Calculated properties

Cu$_4$In intermetallic [I4/m, no. 87] | LDA | computed band gap E$_g$: 0.00 eV
Ni$_2$BC [Amm2, no. 38], 1:1 superlattice | LDA (VWN) | computed band gap E$_g$: 0.00 eV
Si$_4$GeC$_3$ [P$\bar{4}$3m, no. 215] | HISS+SOC | computed band gap E$_g$: 0.00 eV
scandium cobalt boride (Sc$_2$Co$_6$B) [I4/mmm, no. 139] | r2SCAN | computed band gap E$_g$: 0.00 eV
AlBAs$_2$(100) slab [P$\bar{4}$m2, no. 115], slab thickness = 16.4 Å | HSE06 | computed band gap E$_g$: 0.75 eV
PuHg$_3$Se$_2$Cl$_6$ [C2/m, no. 12] | HSE06 | computed band gap E$_g$: 2.09 eV
silver strontium arsenide (Ag$_4$SrAs$_2$) [R$\bar{3}$m, no. 166] | MS-B86bl | computed band gap E$_g$: 0.00 eV
Ti3AuN [Pm-3m] | PBEsol | computed band gap E$_g$: 0.00 eV
Sc$_5$Y$_3$C$_2$N$_2$S$_4$ [Cm, no. 8] | HISS | computed band gap E$_g$: 0.00 eV
potassium silver zirconium telluride (KAgZrTe$_3$) [P2$_1$/m, no. 11] | HSE06 | computed band gap E$_g$: 0.58 eV
AgBiGe2O6 [C2/c] | r2SCAN | computed band gap E$_g$: 2.82 eV
strontium mercury nickel fluoride (SrHgNiF$_6$) [P$\bar{3}$1c, no. 163] | HSE06 | computed band gap E$_g$: 4.14 eV
Pd$_2$Au$_2$Cu intermetallic [C2/m, no. 12], (110) surface plane, slab thickness = 7.1 Å | r2SCAN | computed band gap E$_g$: 0.00 eV
barium calcium tungsten oxide [I4/m, no. 87] | HSE06 | computed band gap E$_g$: 4.35 eV; vs measured: band gap = 3.6 eV (powder, diffuse reflectance)
Hf$_3$Rh intermetallic [Cmcm, no. 63] | r2SCAN | computed band gap E$_g$: 0.00 eV
sodium thulium scandium selenide (Na$_3$TmSc$_2$Se$_6$) [C2/m, no. 12] | HSE06 (remark: 4f levels left out) | computed band gap E$_g$: 2.36 eV